Simulation summary

With r2SCAN+rVV10, we obtain for a film of cubic ScPt3 (110) on rhombohedral KErTe2 (10-14) a shortest distance across the interface of 2.61 Å and an interfacial dipole of 1.46 eV.
Calculations on electrons in TiFeCoGa (space group F-43m, #216) with r2SCAN + spin-orbit coupling (remark: The undoped crystal's own electrons and holes change the coefficient by 10 μV/K or more up to 10²⁰ per cm³ at 300 K, up to 10²¹ at 600 K and up to 10²¹ at 900 K, and the second set's often at heavier doping and lower temperature too. Those values, of which some even have their sign reversed, hang on the gap, and on giving electrons and holes the same relaxation time. HSE06 gives these bands a gap of 1.01 eV) yield a peak relaxation-time-normalized power factor at 300 K of 48 ×10¹⁰ W/(m K² s), a peak relaxation-time-normalized power factor at 600 K of 79 ×10¹⁰ W/(m K² s) and a peak relaxation-time-normalized power factor at 900 K of 64 ×10¹⁰ W/(m K² s).
With DFT-r2SCAN, we obtain for Au at the Cd position (site 1 of 2) in Cd2HgSe3 (space group R3, #146) (sublattice concentration 1/8) a lattice constant a of 7.484 Å, a lattice parameter c of 21.33 Å, an average nearest-neighbor distance at the 4-coordinate dopant site of 2.584 Å and an atomic volume change ΔΩ/Ω0 of -1.065 %.
With DFT-PBEsol, we obtain for CsKGe2As2 (space group P3m1) a Hill shear modulus of 20.43 GPa, a Hill Young's modulus EH of 50.93 GPa, a C11 of 62.05 GPa, a C12 of 22.74 GPa and a C13 of 18.86 GPa.
With DFT-HSE06, we obtain for SrScNiAs2 (space group I-4m2, #119) a lowest optical phonon frequency at Γ (imaginary shown as negative) of 84.78 cm^-1.
With DFT-HSE06, we obtain for gallium sesquioxide (Ga2O3) (space group P6_3/mmc, #194) a calculated lowest direct bandgap of 3.94 eV and a calculated electronic band gap Eg with SOC included of 3.94 eV. As measured, Ga2O3 (C2/m) has a band gap of 4.8 eV. As measured, Ga2O3 (β, C2/m) has a smallest direct gap of 4.9 eV (ARPES).
With r2SCAN+rVV10, we obtain for the tetragonal Ga2AsP (001) [zincblende (100)]/cubic CuCl (100) heterojunction, lattice match 2 (remark: not checked against measurements) a valence band offset (Ga2AsP relative to CuCl) of -0.68 eV and a conduction band offset (Ga2AsP relative to CuCl) of -0.18 eV.
Calculations on the (11-20) surface of Zn4CoO5 (space group P3m1) (ending in Zn4CoO5 over Zn4CoO5, pattern: 1 of 2 that end so) with r2SCAN+U yield a surface formation energy of 1.2 J m-2.
Calculations on S at the F position in ZnAu2F8 (space group P2_1/c, #14) (atomic position 4e: 0.44, 0.7, 0.28) with r2SCAN with HSE06 band edges yield a no. of unpaired electrons for defect charge +2 of 1, a no. of unpaired electrons for defect charge +1 of 2, a no. of unpaired electrons for defect charge 0 of 1 and a no. of unpaired electrons for defect charge -1 of 0.00.
With r2SCAN+rVV10 with HSE06 band edges, we obtain for the orthorhombic BaTiO3 (100)/cubic CaS (100) heterojunction a valence band offset (BaTiO3 relative to CaS) of -1.81 eV and a conduction band offset (BaTiO3 relative to CaS) of -1.69 eV.
With DFT-r2SCAN, we obtain for Zr3IrAl3Si2 (space group P-62m, #189) a n(Zr 4d) per atom summed over filled states of 3.2, a normalized first moment of the occupied Zr 4d projected density of states about EF of -2.59 eV, a n(Ir 5d) per atom summed over filled states of 8.1, a normalized first moment of the occupied Ir 5d projected density of states about EF of -3.66 eV, a n(Al 3p) per atom summed over filled states of 2.2 and a normalized first moment of the occupied Al 3p projected density of states about EF of -4.27 eV.
With DFT-r2SCAN, we obtain for MgZrAuZn (space group F-43m, #216) a Drude plasma energy ħΩ_p of 4.91 eV, an rms band velocity at the Fermi level of 6.66 ×10⁵ m/s and a ρ0 × λ of 13.8 ×10⁻¹⁶ Ω m².
Calculations on YScAl (space group P-62m, #189) with DFT-r2SCAN yield a N(EF) of 0.75 per eV per atom.
With HSE06+D3, we obtain for C10H14MgN4O8 (space group P-1, #2) a V/N of 9 A^3/atom. Measurements on it find a volume of 9.69 Å³/atom (293 K, diffraction).
With DFT-r2SCAN, we obtain for BAl2N3 (space group Imm2, #44) a highest Γ-point phonon frequency of the simulation cell of 879.8 cm^-1.
Calculations on Nb2VCo3 (space group P6_3/mmc, #194) with DFT-r2SCAN yield an ε1 at 633 nm of 1.5 and an imaginary dielectric function ε2(633 nm) of 34.
Calculations on Sr2Al2Ge2P (space group C2/m, #12) with DFT-r2SCAN yield a Drude plasma energy ħΩ_p of 2.83 eV, an rms band velocity at the Fermi level of 4.55 ×10⁵ m/s, a ρ0 × λ of 29.7 ×10⁻¹⁶ Ω m², a minimum plasma frequency of 1.59 eV, a ħω_p (max) of 4.09 eV and a figure of merit ρλ along the optimal transport axis of 15.6 ×10⁻¹⁶ Ω m².
With rVV10, we obtain for C12F8AuN5O3 (space group C2) a V/N of 13 A^3/atom.
Calculations on MgAuZnGa (space group R3m, #160) with DFT-r2SCAN yield a n(Au 5d) per atom summed over filled states of 9.7, a normalized first moment of the occupied Au 5d projected density of states about EF of -5.53 eV, a n(Zn 3d) per atom summed over filled states of 10, a normalized first moment of the occupied Zn 3d projected density of states about EF of -7.59 eV, a n(Ga 4s) per atom summed over filled states of 1.5 and a normalized first moment of the occupied Ga 4s projected density of states about EF of -6.85 eV.
Calculations on Cs2CuI8 (space group P-1, #2) with r2SCAN+rVV10 shifted to the HSE06 gap yield a calculated energy difference ΔE (absorption onset minus band gap) of 0.09 eV, a direct absorption onset at α = 10 μm⁻¹ of 1.27 eV, an optical absorption coefficient for vertical transitions at a wavelength of 589 nm of 9.2 per μm and an ideal solar cell efficiency η (thickness L = 0.5 μm, direct absorption) of 29.7 %.
Calculations on thortveitite-type indium pyrosilicate with HISS+SOC yield a calculated smallest direct gap of 5.923 eV.
Calculations on BaMg2S3 (space group Immm, #71) with DFT-r2SCAN yield a B/G of 1.77, a longitudinal wave velocity of 5.51 km/s, a transverse elastic wave velocity vt of 3.13 km/s, a vm of 3.48 km/s, a Debye temperature TD of 364 K and a κph,min of 0.81 W m⁻¹ K⁻¹.
Calculations on half-Heusler yttrium palladium bismuthide with DFT-r2SCAN yield an E_hull of 0.0 meV per atom, an atomization energy per atom of 4.55 eV atom⁻¹, a density of 8.98 g/cm^3 and a ΔEf with SOC of -1.012 eV atom⁻¹.
With DFT-r2SCAN, we obtain for Bi3CuS5 (space group C2/m) a bulk modulus K of 40 GPa.
Calculations on CsAcAu2Sb2 (space group P-3m1, #164) with DFT-HSE06 yield a calculated bandgap of 0.0 eV.
Calculations on MnFe3Co4 (space group Im-3m, #229) with DFT-r2SCAN yield an E_f of -0.2 eV atom⁻¹.
Calculations on sodium tetrachlorogallate (NaGaCl4) (space group P2_12_12_1, #19) with r2SCAN and r2SCAN+rVV10 yield an εs of 6.
Calculations on Fe3AlGe2 (space group P6/mmm) (no spin) with WC yield an electronic DOS in a window of about ±0.4 eV centered on the Fermi energy of 1.560 states/eV per atom.
With r2SCAN+rVV10, we obtain for CaAl2Te4 (space group P4/nbm, #125) a dν/dP of the highest-wavenumber mode of 5.0 cm-1/GPa, a Grüneisen constant of the highest-frequency vibration of 0.41, a lowest mode Grüneisen parameter γi, excluding modes below 50 cm-1 of 0.2 and a bulk modulus (K) of 31 GPa.
Calculations on LiGaRh4O8 (space group F-43m) with DFT-r2SCAN yield a phonon contribution to the Helmholtz free energy (T = 50 K) of 74 meV per atom, a phonon contribution to the Helmholtz free energy (T = 100 K) of 73 meV per atom, a phonon contribution to the Helmholtz free energy (T = 200 K) of 67 meV per atom, a phonon contribution to the Helmholtz free energy (T = 298 K) of 55 meV per atom, a phonon contribution to the Helmholtz free energy (T = 600 K) of -18 meV per atom and a phonon contribution to the Helmholtz free energy (T = 1000 K) of -169 meV per atom.
Calculations on electrons in T2-MgAl2C2 with HSE06 + spin-orbit coupling yield a Seebeck coefficient S at T = 600 K and doping concentration 1e+18 cm⁻³ of -615 μV K⁻¹, a Seebeck coefficient S at T = 600 K and doping concentration 1e+19 cm⁻³ of -417 μV K⁻¹, a Seebeck coefficient S at T = 600 K and doping concentration 1e+20 cm⁻³ of -227 μV K⁻¹ and a Seebeck coefficient S at T = 600 K and doping concentration 1e+21 cm⁻³ of -81 μV K⁻¹.
With r2SCAN and r2SCAN+rVV10, we obtain for Pb2Te3 (space group C2/c, #15) an εs of 77.